First-principles data

At the HSE06 level, Cu$_2$ZrCa (P4/mmm) (using the CaZrIr$_2$ cell parameters) shows a calculated band gap of 0.00 eV.
According to r2SCAN+rVV10, SnAgCaTe$_3$ (P2$_1$/m) has a volume of 29.4 Å³ per atom.
At the r2SCAN with spin–orbit coupling level, n-type conduction in iridium trifluoride (IrF$_3$) (R-3c) (remark: The undoped crystal's own electrons and holes change the coefficient by 10 μV/K or more up to 10¹⁸ per cm³ at 900 K, and the second set's often at heavier doping and lower temperature too. Those values hang on the gap, and on giving electrons and holes the same relaxation time. r2SCAN usually makes a gap too narrow. HSE06 gives these bands a gap of 3.11 eV) shows a Seebeck coefficient at 900 K (doping 1e+18 per cm³) of -885 μV/K, a Seebeck coefficient at 900 K (doping 1e+19 per cm³) of -696 μV/K, a Seebeck coefficient at 900 K (doping 1e+20 per cm³) of -498 μV/K and a Seebeck coefficient at 900 K (doping 1e+21 per cm³) of -299 μV/K.
According to r2SCAN, Rb2MgH4 (Pnma) has an isochoric specific heat at 298 K of 0.591 J/(g K).
According to HSE06, C$_4$H$_{10}$N$_2$O$_2$ (Pnma) has a calculated band gap of 6.12 eV.
At the r2SCAN with HSE06 band edges level, a Ga monovacancy in GaZnAsS (R3m) (remark: further charges may be stable) shows a zero phonon line (electron capture at charge +1) of 0.98 eV, a relaxation energy (electron capture at charge +1) of 0.76 eV, a mean phonon energy (electron capture at charge +1) of 14 meV, a lower bound on the Huang Rhys factor (electron capture at charge +1) of 54.4 and a classical barrier to nonradiative capture (electron capture at charge +1) of 0.01 eV.
At the r2SCAN+rVV10 level, IrRhCsSb$_2$ (I-4m2) shows a calculated band gap with spin-orbit coupling of 0.00 eV.
According to r2SCAN, Al$_4$AuBa$_2$Ge$_3$ (P-4m2) has a field gradient Vzz (Ba) of 3.25 ×10²¹ V/m², a field gradient's asymmetry (Ba) of 0.75, a quadrupole coupling size (Ba) of 18.6 MHz and a highest NQR line (Ba) of 10.1 MHz.
At the r2SCAN level, CoCaSrN$_2$ (C2/m) shows a vibrational free energy (50 K) of 52 meV/atom, a vibrational free energy (100 K) of 49 meV/atom, a vibrational free energy (200 K) of 37 meV/atom, a vibrational free energy (298 K) of 16 meV/atom, a vibrational free energy (600 K) of -88 meV/atom and a vibrational free energy (1000 K) of -283 meV/atom.
At the r2SCAN level, Ru2CrGa (Fm-3m) shows a log moment slope with log volume of 3.46 and a hydrostatic bulk modulus of 221 GPa.
According to SCAN+rVV10, D03 triiron silicide has a volume of 10.9 Å³ per atom. Measurements on it find a volume of 11.34 Å³/atom (diffraction).
At the r2SCAN with spin–orbit coupling level, PdCoSc$_2$C (P4/mmm) shows a magnetic anisotropy constant of 0.10 MJ/m³.
According to r2SCAN, NaAu3Ge (Pa-3) has a states at Fermi level with spin-orbit coupling of 0.12 per eV per atom.
According to PBEsol, Pd$_4$Mg$_4$LiGeSb$_3$ (R3m) (wavelength: 633, thickness: 10) has a least plasma energy over polarisations of 4.81 eV, a ratio of the second-greatest to the greatest of the three principal plasma energies of 0.99, a width of the clear window above the lowest plasmon of 0.00 eV, a reflectance at 633 nm of 12 %, a plasmonic quality −ε1/ε2 at 633 nm of 0.00 and a lightness L* of 57.
According to r2SCAN+rVV10, NiTaCs$_2$Se$_4$ (C2/c) has a band centre from the valence band top (filled shells, Se 4p) of -2.88 eV.
At the r2SCAN level, BiCuSeO (P4/nmm) (-0.75% biaxial strain in the (001) plane) shows a lowest optical phonon at the zone centre (negative if imaginary) of 44.81 cm⁻¹.